Computed values

CuCdPtO₄ in Imma
functional: r2SCAN+U
formation energy: -0.96 eV/atom

CrCl3 in C2/m
functional: DFT-PBEsol
formation energy: -1.18 eV/atom
experimental value: formation enthalpy = -570.3 kJ/mol (monoclinic, 298 K)

Li2SrGeO4 in P3121
functional: DFT-r2SCAN
formation energy: -2.44 eV/atom

YInS₃ in R3c
functional: BEEF-vdW
formation energy: -1.36 eV/atom

Sc2SiSe in I41/amd
functional: r2SCAN+rVV10
formation energy: -1.34 eV/atom

Rb3NaTi2Cl9 in Cm
functional: r2SCAN+U+rVV10
formation energy: -2.10 eV/atom

GdCu₆ in Pnma
functional: DFT-r2SCAN
formation energy: -0.13 eV/atom

FeGa2Al6 in P-1
functional: DFT-r2SCAN
formation energy: 0.02 eV/atom

titanite-type CaSi₂O₅
functional: r2SCAN+rVV10
formation energy: -3.19 eV/atom
experimental value: CaSi2O5 (P-1): formation enthalpy = -2483 kJ/mol (by high-temperature oxide melt calorimetry)

SnGe₅SiC in Pm
functional: DFT-r2SCAN
remark: doubtful: it includes the strain energy of another functional's geometry
formation energy: 0.26 eV/atom

ScTiGa2 in P4/mmm
functional: DFT-r2SCAN
formation energy: -0.55 eV/atom

PtCoSi in F4̄3m
functional: TM
formation energy: -0.52 eV/atom

PtIn2Se5 in C2/c
functional: r2SCAN+rVV10
formation energy: -0.55 eV/atom

ZrGa₂Al in I4̄m2
functional: DFT-r2SCAN
formation energy: -0.53 eV/atom

barium manganite in P3̄m1
functional: OFR2
remark: not the ground state; doubtful: it includes the strain energy of another functional's geometry
formation energy: -2.44 eV/atom

NaZnBi in P6₃mc
functional: DFT-PBEsol
formation energy: -0.19 eV/atom